First-principles data

crystal & space group & case & theory & result & experiment \\
\hline
Ta-W-Ru compound Ta$_{5}$WRu$_{6}$ & Immm & - & hybrid DFT (HSE06) & calculated band gap 0.00 eV & - \\
2H-NbS$_{2}$ & P6$_{3}$/mmc & - & r2SCAN+D3(BJ) & density 4.436 g/cm³; mean distance to the nearest neighbour 2.472 Å; lattice constant a 3.334 Å; lattice constant c 12.21 Å; shortest distance from Nb to another atom 2.472 Å & density = 4.41 g/cm³ (hexagonal), a = 3.33, c = 11.95 Å (X-ray diffraction) \\
3C-SiC & - & - & DFT (PBEsol) & volume 10.3 Å³/atom & volume = 10.35 Å³/atom (diffraction) \\
delafossite LaCuO$_{2}$ & R$\bar{3}$m & Cu diffusion via vacancies, ion charge: 1, path: the easiest & HSE06 on a learned potential's paths & migration barrier 1.62 eV & - \\